Simulation summary

With DFT (PBEsol), we obtain for a (110)-oriented surface of Ca-Bi compound CaBi (P4/mmm) (10.5 Å film) a surface energy per unit area of 0.5 J/m².

With r2SCAN meta-GGA, we obtain for silica (P6₃22) (-0.8% uniaxial strain along [11-20]) a reciprocal of the direction-averaged inverse hole effective mass of 1.681 mₑ, a 50th-percentile optical transition energy of 14.37 eV, a strain energy of 0.381 meV atom⁻¹ and a uniaxial stress (tension positive) of -0.566 GPa.

Calculations on a (111̄)-oriented surface of strontium nickel scandium oxide (Sr₃NiScO₆) (C2/c) (terminated by 2 Sr over O) with r2SCAN+U yield a Δz of surface Sr (positive away from the slab center) of -0.19 angstrom.

With SevenNet-l3i5 (machine-learned potential), we obtain for titanium zirconium tin sulfide (TiZrSnS₆) (R3̄) (R-3 order with 0% unlike pairs) (remark: doubtful: it includes the strain energy of another functional's geometry) an E − E(R3 ordering) of -7.018 meV atom⁻¹.

With r2SCAN+rVV10, we obtain for potassium erbium bismuth sulfide (K₃ErBi₂S₆) (C2/m) a hole effective mass along b of 0.64 mₑ and an effective hole mass parallel to a of 0.68 mₑ.

With DFT (PBEsol), we obtain for the Nb-Zn compound Nb₂Zn (I4/mcm) a calculated electronic band gap of 0.0 eV.

Calculations on GeSi₆C₆Sn (R3m) with SevenNet-0 (machine-learned potential) yield a c44 of 52.81 GPa, a Poisson's ratio ν_H in the Hill approximation of 0.312, an empirically predicted hardness H_V of 10.01 GPa, a longitudinal acoustic velocity (polycrystalline average) of 7.702 km/s, a S-wave velocity of the polycrystalline material of 4.028 km/s and a θ_D from elastic constants of 577.4 K.

Calculations on bismuth copper fluoride (BiCuF₆) (C2/m) with r2SCAN+rVV10 yield an exfoliation energy (E_exf) of 29.7 meV Å⁻², an energy of exfoliation of 97 meV atom⁻¹ and an exfoliation energy without layer relaxation of 44.5 meV Å⁻².

With r2SCAN meta-GGA, we obtain for calcium zirconium nickel arsenide (CaZrNi₂As₂) (P6₃/mmc) (remark: metallic, and in good metals electrons carry most of the heat) an electronic thermal conductivity κ_e at 300 K estimated using the Wiedemann-Franz law of 20 W/m·K, a ratio of bulk to shear moduli (K/G) of 2.04, a longitudinal speed of sound of 5.36 km/s, a shear wave velocity of 2.92 km/s, a Debye velocity of 3.26 km/s, a Θ_D of 373 K and a minimum phonon thermal conductivity of 0.92 W/m·K.

Calculations on CsNiThSe3 (P-1) with r2SCAN+rVV10 yield an EFG tensor eigenvalue V_zz for Cs of -6.78 ×10²¹ V/m², a Cs-site field-gradient asymmetry parameter of 0.51, an absolute value of eQV_zz/h at the cesium nucleus of 0.562 MHz, a highest-frequency Cs NQR line of 0.117 MHz, an EFG tensor eigenvalue V_zz for Ni of 5.18 ×10²¹ V/m² and a Ni-site field-gradient asymmetry parameter of 0.31.

Calculations on C on Sb's site in Ba2AgSb (Fm-3m) (in the growth that favours it most) with r2SCAN+rVV10 with HSE06 band edges yield a defect formation energy with E_F halfway between the VBM and CBM of 4.14 eV.

With rVV10, we obtain for CS2 (P42/mnm) (+2.25% biaxial strain in the (001) plane) (remark: doubtful) an electron effective mass m* of 1.04 mₑ.

Calculations on C₁₂H₈F₁₂I₂N₂ (P1̄) with r2SCAN+rVV10 yield a modulus of rigidity of 4.2 GPa, an elastic modulus of 11.4 GPa, a Poisson coefficient of 0.35, a density of 2.50 g/cm³, a bulk modulus under hydrostatic loading of 10.8 GPa and a universal anisotropy index A^U of 8.8.

Calculations on yttrium nickel bismuth antimonide (Y₄Ni₄Bi₃Sb₅) (P4̄m2) with r2SCAN meta-GGA yield a DOS at E_F of 0.51 per eV per atom.

Calculations on holes in Ruddlesden–Popper Ba₃Zr₂O₇ with HSE06 + SOC yield a 600 K Seebeck coefficient when doped to 1e+18 carriers per cubic centimeter of 832 μV K⁻¹, a 600 K Seebeck coefficient when doped to 1e+19 carriers per cubic centimeter of 634 μV K⁻¹, a 600 K Seebeck coefficient when doped to 1e+20 carriers per cubic centimeter of 436 μV K⁻¹ and a 600 K Seebeck coefficient when doped to 1e+21 carriers per cubic centimeter of 242 μV K⁻¹.

Calculations on holes in AuNb(PO4)2 (C2/m) with HSE06 + SOC (remark: The holes are so heavy that they may hop rather than move in bands, which the calculation assumes) yield a 300 K Seebeck coefficient when doped to 1e+18 carriers per cubic centimeter of 748 μV K⁻¹, a 300 K Seebeck coefficient when doped to 1e+19 carriers per cubic centimeter of 550 μV K⁻¹, a 300 K Seebeck coefficient when doped to 1e+20 carriers per cubic centimeter of 352 μV K⁻¹ and a 300 K Seebeck coefficient when doped to 1e+21 carriers per cubic centimeter of 156 μV K⁻¹.

Calculations on Y₆SbSe₅ (C2/m) with r2SCAN+rVV10 yield a stiffness coefficient c46 of 32.6 GPa.

With r2SCAN meta-GGA, we obtain for magnesium vanadium boride (Mg₂VB₄) (R3̄m) a heat of formation of -0.4 eV per atom.

Calculations on Pb₃Te₂Br₂ (C2/m) with DFT-LDA yield a calculated minimum direct band gap of 0.968 eV.

Calculations on Sr₈Bi₄OF₂ (103) (I4/mmm) (terminated by SrO over Sr, from the bulk band edges) with HSE06 hybrid DFT yield a CBM depth below vacuum of 0.9 eV.

With r2SCAN with HSE06 band edges, we obtain for Gd(Ag) in barium silver sulfide (BaAg₂S₂) (P3̄m1) (remark: further charges may be stable; 4f levels left out) a trap level E_t − E_v (+/2+) of 1.91 eV, a trap depth E_c − E_t (+/2+) of 0.05 eV, a trap level E_t − E_v (0/+) of 1.95 eV and a trap depth E_c − E_t (0/+) of 0.01 eV.

With r2SCAN+rVV10, we obtain for bismuth indium sulfide (BiInS₂) (C2/c) a N(E_F) with SOC of 0.16 per eV per atom.

With PBEsol with the coupling to phonons, we obtain for thiospinel CuRh₂S₄ a Sommerfeld coefficient of 18.63 mJ/(mol K²).

With DFT (PBEsol), we obtain for pseudobrookite magnesium dititanate a heat of formation of -3.1 eV per atom. In experiments on it, the formation enthalpy is -2509 kJ/mol, or -3.251 eV/atom (298 K, NIST-JANAF thermochemical tables).